Computed values

* Al5Ga3N8 [No. 21], uniaxial [100] strain of -0.75%: DFT-HSE06 mean atomic volume 9 Å^3/atom
* Ba6Rh2Pt [P-31m]: DFT-r2SCAN mean atomic volume 41 Å^3/atom
* ScIn3S6 [No. 146]: DFT-r2SCAN mean atomic volume 22 Å^3/atom
* Sr3Ga4O9 [No. 155]: DFT-r2SCAN mean atomic volume 12 Å^3/atom
* VWPd6 [No. 187]: DFT-r2SCAN mean atomic volume 15 Å^3/atom
* Ca26ZnF54 [No. 225]: DFT-r2SCAN mean atomic volume 13 Å^3/atom
* Mg3Al2N4 [No. 15]: r²SCAN+rVV10 mean atomic volume 11 Å^3/atom
* Ca3SnSe4 [No. 123], -0.8% biaxial strain parallel to (001): AM05 mean atomic volume 26 Å^3/atom
* V3MnB8 [P6/mmm]: DFT-r2SCAN mean atomic volume 8 Å^3/atom
* Zr2Mo3Cr [No. 166]: DFT-r2SCAN mean atomic volume 18 Å^3/atom
* ScCrS3 [No. 182]: DFT-r2SCAN mean atomic volume 19 Å^3/atom
* ZnNbF6 [No. 14]: DFT-r2SCAN mean atomic volume 11 Å^3/atom
* Co3Pt2PdNi6 [No. 25]: DFT-PBEsol mean atomic volume 12 Å^3/atom
* τ-Mo2Co21B6: DFT-r2SCAN mean atomic volume 10 Å^3/atom
* weberite-type Ag2NiCrF7: r²SCAN+U mean atomic volume 13 Å^3/atom
* Hf2Ni3Ag [No. 99]: DFT-r2SCAN mean atomic volume 15 Å^3/atom
* Nb4Ge3 [No. 10]: DFT-r2SCAN mean atomic volume 17 Å^3/atom
* L12 CrPd3: DFT-r2SCAN mean atomic volume 15 Å^3/atom
* AgAuAl2 [P-1]: PET-OMat-S (machine-learned potential) mean atomic volume 17 Å^3/atom
* La4PtCSe2 [No. 166]: DFT-r2SCAN mean atomic volume 27 Å^3/atom
* MgLaZn2In [F222], F222 order: MACE-MPA-0 (machine-learned potential) mean atomic volume 23 Å^3/atom
* antiperovskite Ni3GaC: DFT-r2SCAN mean atomic volume 11 Å^3/atom
* NaMg5Ni2O8 [No. 12]: r²SCAN+U mean atomic volume 9 Å^3/atom
* V11Ru [No. 71]: DFT-r2SCAN mean atomic volume 13 Å^3/atom
* barium zinc oxide [No. 63], +1% biaxial strain parallel to (010): rigid-ion Morse (force field) mean atomic volume 16 Å^3/atom; vs observed: unstrained BaZnO2 (P3121): volume = 16.84 Å³/atom (diffraction)
* AgZnTaO4 [No. 82]: DFT-HSE06 mean atomic volume 17 Å^3/atom
* Sc3MnGa3 [No. 12]: DFT-r2SCAN mean atomic volume 19 Å^3/atom
* MgScZn3 [No. 63]: r²SCAN+rVV10 mean atomic volume 17 Å^3/atom
* In3Al2As2Sb3 [R3m]: DFT-r2SCAN mean atomic volume 30 Å^3/atom
* AlLuO3 [No. 187]: DFT-r2SCAN mean atomic volume 14 Å^3/atom
* Mg6AgGa [No. 139]: SevenNet-0 (machine-learned potential) mean atomic volume 21 Å^3/atom
* HgZn4S3Se2 [No. 160]: DFT-r2SCAN mean atomic volume 22 Å^3/atom